First-principles data

We ran PET-OMAD-S (machine-learned potential) on zinc-blende InSb (F-43m) and found that its mean linear thermal expansion coefficient at 300 K is 0.214 10⁻⁶/K, its mean Grüneisen parameter at 300 K is 0.026, its heat capacity at constant pressure at 300 K is 48.34 J/(mol K) and its entropy at 298.15 K is 87.58 J/(mol K). Experiment gives InSb (F-43m) a linear thermal expansion coefficient of 5.04 10⁻⁶/K (300 K, handbook value), a Grüneisen parameter of 0.5 (298 K), a heat capacity of 49.2 J/(mol K) and a standard entropy of 86.2 J/(mol K) (298.15 K, evaluated compilation).
When NbPd4Pt4 (No. 139) is calculated with r2SCAN, the energy above hull is 0.0 meV/atom, the cohesive energy is 5.44 eV/atom, the states at Fermi level is 0.95 per eV per atom, the unenhanced Sommerfeld coefficient is 20.16 mJ/(mol K²), the density is 15.7 g/cm³ and the formation energy with spin-orbit coupling is -0.362 eV/atom.
We ran PET-OMAD-S (machine-learned potential) on alpha-B (R-3m) (at 7.5 GPa) and found that its lowest optical phonon at the zone centre (negative if imaginary) is 513.1 cm⁻¹, its mean linear thermal expansion coefficient at 300 K is 2.569 10⁻⁶/K, its thermal expansion coefficient across the c axis at 300 K is 1.185 10⁻⁶/K, its thermal expansion coefficient along the c axis at 300 K is 5.337 10⁻⁶/K, its mean Grüneisen parameter at 300 K is 0.651 and its heat capacity at constant pressure at 300 K is 10.63 J/(mol K). In experiments on B (phase not stated) at ambient pressure, the linear thermal expansion coefficient is 5 10⁻⁶/K (273 to 373 K) and the linear thermal expansion coefficient is 5 10⁻⁶/K (296 K, boron fibre, density 2.4 g/cm3). In experiments on B (rhombohedral, R-3m) at ambient pressure, the heat capacity is 11.1 J/(mol K). In experiments on B (β, R-3m) at ambient pressure, the Grüneisen parameter is 1 (high-temperature limit, thermal expansion data).
We ran r2SCAN on body-centered cubic V and found that its heat capacity at constant pressure at 300 K is 24.8 J/(mol K), its specific heat at 300 K is 0.486 J/(g K) and its electrons part of heat capacity is 1.2 J/(mol K). As measured, it has a heat capacity of 24.9 J/(mol K) (300 K).
We ran PBEsol+DMFT on ZrMnCoGe (F-43m) and found that its electronic heat capacity coefficient γ is 0.680 mJ/(mol K²).
When Ag2Cu2F7 (Fd-3m) is calculated with r2SCAN, the energy above hull is 0.0 meV/atom, the cohesive energy is 3.38 eV/atom, the states at Fermi level is 0.63 per eV per atom, the unenhanced Sommerfeld coefficient is 16.3 mJ/(mol K²) and the density is 5.69 g/cm³.
When AgAu2GaTe4 (No. 121) is calculated with r²SCAN+rVV10, the energy above hull is 101 meV/atom, the cohesive energy is 3.07 eV/atom, the states at Fermi level is 0.59 per eV per atom, the unenhanced Sommerfeld coefficient is 11.12 mJ/(mol K²), the density is 7.56 g/cm³ and the formation energy with spin-orbit coupling is -0.087 eV/atom.
We ran r2SCAN on Sc2SbTe (No. 123) and found that its entropy at 298.15 K is 148.36 J/(mol K).